DFT results

Hf4CoSi (space group P4/mcc) by r2SCAN → largest spin moment within a sphere 0.25 μB
Sr3Nb4O12 (space group Im-3) by r2SCAN → elastic constant (C11) 369 GPa, elastic constant (C12) 92.6 GPa, elastic constant (C44) 87.4 GPa
monoclinic barium yttrium tantalate (Ba2YTaO6) (space group C2/m) by r2SCAN → mean Bader basin volume (Ba) 22.9 Å³, mean Bader basin volume (Y) 11.9 Å³, mean Bader basin volume (Ta) 8.9 Å³, mean Bader basin volume (O) 14.1 Å³
Er2Ge2O7 (space group P41212), N on O's site, site 8b at 0.06 0.66 0.18, in the growth that favours it most by r2SCAN with HSE06 band edges → formation energy with Fermi level at valence band top (charge 0) 3.36 eV, formation energy with Fermi level at valence band top (charge -1) 5.88 eV
orthorhombic intermetallic Ca2Bi3 (space group Immm) by r2SCAN+rVV10 → shear modulus 16.9 GPa, Young's modulus 44.7 GPa, Poisson ratio 0.33, density 7.38 g/cm³, hydrostatic bulk modulus 42.2 GPa, universal anisotropy index 2.7
rhombohedral intermetallic W6Ag (space group R-3), (10-10) surface, 6.9 Å thick by optB88-vdW → work function 4.79 eV
rhombohedral Ca2BiSbO6 (space group R3) by r2SCAN+D4 → static permittivity 17.8
rhombohedral Ba3Bi2Te2S4 (space group R-3m) by r2SCAN shifted to the HSE06 gap+SOC → calculated onset above band gap 0.00 eV, onset of direct absorption at 10 per μm 1.60 eV, direct absorption at 589 nm 19 per μm, efficiency of an ideal solar cell 0.5 μm thick by direct absorption 10.7 %
orthorhombic Bi2CuSbS5 (space group Cmc21) by r2SCAN → field gradient Vzz (Cu) -2.39 ×10²¹ V/m², field gradient's asymmetry (Cu) 0.16, quadrupole coupling size (Cu) 12.7 MHz, highest NQR line (Cu) 6.38 MHz, field gradient Vzz (Sb) -11.9 ×10²¹ V/m², field gradient's asymmetry (Sb) 0.04
tetragonal intermetallic MgMnAu2 (space group P4/mmm), (1 1 0) surface, 4.5 Å thick by HSE06 → largest spin moment on one atom 4.523 μB
P63/mmc ZrNi3(0001) on P21/m HfSe3(001) by r2SCAN+rVV10 (remark: this method failed a lab check: work of separation) → work of separation 1.87 J/m²
Ag2FeGeSe4 (space group Pmn21) by HISS (remark: not the ground state) → net moment 0.50 μB/atom
cascandite (CaScSi3O8(OH)) by HSE06 → calculated band gap 7.19 eV
Tl2CeScTe4 (space group P2/m) by r2SCAN+rVV10 shifted to the HSE06 gap → refractive index at 589 nm (along b) 3.81, refractive index at 589 nm (at 45° from c) 3.93, refractive index at 589 nm (at 28° from a) 3.97
CsAu3Te3 (space group Pm-3n), pH: 7 by a Pourbaix diagram (r2SCAN+rVV10, with tabulated energies of ions and oxides) → driving force to decompose in water at pH 7 and 1.23 V 1.98 eV per atom, share of its atoms other than O and H that dissolve or leave as gas at pH 7 and 1.23 V 57 %, volume of the solids with oxygen that it turns into at pH 7 and 1.23 V, over its own 0.0
monoclinic niobium(IV) oxide (NbO2) (space group C2/m) by HSE06+SOC → undoped Seebeck coefficient (third, 300 K) 77 μV/K, undoped Seebeck coefficient (third, 600 K) -19 μV/K, undoped Seebeck coefficient (third, 900 K) -60 μV/K